Computed values

OFR2 predicts that Ti4Sn2CP (space group P-3m1, trigonal) (1/1 superlattice) has a calculated VBM–CBM gap of 0.0 eV.
DFT (LDA) predicts that Zr2SnSSe5 (space group Cm, monoclinic) has a calculated VBM–CBM gap of 0.0 eV.
vdW-DF3-opt1 predicts that the (100) surface plane of Sr2Ag (space group Pnma, orthorhombic) (d_slab = 8.8 Å) has a calculated VBM–CBM gap of 0.0 eV.
DFT-HSE06 predicts that Sb(N3)3 (space group P-1, triclinic) has a calculated VBM–CBM gap of 3.3 eV.
DFT-PBEsol predicts that TaNbTi (space group Imma, orthorhombic) has a calculated VBM–CBM gap of 0.0 eV.
mBJ gives In6S7 (space group P2_1/m, monoclinic) (at the r2SCAN geometry) a calculated VBM–CBM gap of 0.6 eV. When In6S7 (P21/m) is measured, the band gap is 0.64 eV (single crystal, electrical conductivity and Hall coefficient against temperature).
DFT-r2SCAN predicts that Au2CuSbS4 (space group I-42m, tetragonal) (in the Ag2CuSbS4 lattice) has a calculated VBM–CBM gap of 0.0 eV.
DFT-HSE06 predicts that MgHgZnCdTe4 (space group Cm, monoclinic) (biaxially strained by -3% in the (010) plane, cell otherwise fixed) has a calculated VBM–CBM gap of 1.6 eV.
r²SCAN+U gives CrVO4 (space group C2/m, monoclinic) a calculated VBM–CBM gap of 1.2 eV. Experiment gives CrVO4 (Cmcm) an optical gap of 2.62 eV (from a Tauc plot for direct transitions, at room temperature, by optical absorption, on a pressed polycrystalline pellet).
DFT-HSE06 gives V2O5 (space group P21/c) a calculated VBM–CBM gap of 3.6 eV. In the lab, V2O5 (Pmmn) shows a band gap of 2.23 eV.
DFT-HSE06 predicts that Ca2TiTaO6 (space group P2_1/m, monoclinic) has a calculated VBM–CBM gap of 1.7 eV.
vdW-DF-cx predicts that Zr3InN (space group Pm-3m, cubic) has a calculated VBM–CBM gap of 0.0 eV.
MS-B86bl predicts that InZrN2 (space group Imma, orthorhombic) has a calculated VBM–CBM gap of 0.0 eV.
DFT-HSE06 gives KTlTiO3 (space group C2/c, monoclinic) a calculated VBM–CBM gap of 3.8 eV.
DFT-HSE06 gives MgRh2Si (space group Fm-3m) a calculated VBM–CBM gap of 0.0 eV.
DFT-HSE06 gives cubic ZrO2 a calculated VBM–CBM gap of 5.0 eV. Measurements on it find a band gap of 5.8 eV (cubic fluorite, indirect).
r²SCAN0 predicts that SnPb3SeTe3 (space group R3m, rhombohedral) has a calculated VBM–CBM gap of 1.5 eV.
DFT-HSE06 gives NaLi2Bi (space group Fm-3m) a calculated VBM–CBM gap of 0.8 eV.
HSE06+D3 gives CdI2-type VI2 (space group P-3m1, trigonal) (ε_[1-100] = +3%, uniaxial) a calculated VBM–CBM gap of 3.5 eV.
DFT-PBEsol predicts that Co5Ni2 (space group C2/m, monoclinic) has a calculated VBM–CBM gap of 0.0 eV.
DFT-HSE06 predicts that Cs3Bi2UTe6 (space group C2/m) has a calculated VBM–CBM gap of 1.5 eV.
GW (G0W0 from r²SCAN) predicts that ZnAlON (space group Pca21) has a calculated VBM–CBM gap of 4.3 eV.
DFT-r2SCAN predicts that MgPtCuSn (space group F-43m, cubic) has a calculated VBM–CBM gap of 0.0 eV.
DFT-HSE06 predicts that Ca3Ce2TiAs6 (space group C2/m, monoclinic) has a calculated VBM–CBM gap of 0.5 eV.
r²SCAN+rVV10 predicts that Y6Sb5Se (space group C2/m) has a calculated VBM–CBM gap of 0.0 eV.
r²SCAN+rVV10 gives W3Mo3Ni2 (space group P4mm) (+4.5% shear strain between [001] and [110]) a calculated VBM–CBM gap of 0.0 eV.
DFT-HSE06 predicts that NaMgAlIrO6 (space group P312, trigonal) has a calculated VBM–CBM gap of 1.9 eV.
G0W0 from HSE06 predicts that chalcopyrite AgAlSe2 (at the r2SCAN geometry) has a calculated VBM–CBM gap of 2.8 eV. Measurements on it find a band gap of 2.55 eV (chalcopyrite).
DFT-HSE06 gives In10SnS14 (space group Pm, monoclinic) a calculated VBM–CBM gap of 1.6 eV.
DFT-r2SCAN predicts that Mg3BN3 (space group P4/mmm) has a calculated VBM–CBM gap of 0.7 eV.
DFT-HSE06 gives In3GaP3As (space group Amm2, orthorhombic) (+2% (001) biaxial strain) a calculated VBM–CBM gap of 1.0 eV.
DFT-HSE06 predicts that BaLuAgSe2S (space group Cmcm, orthorhombic) has a calculated VBM–CBM gap of 2.1 eV.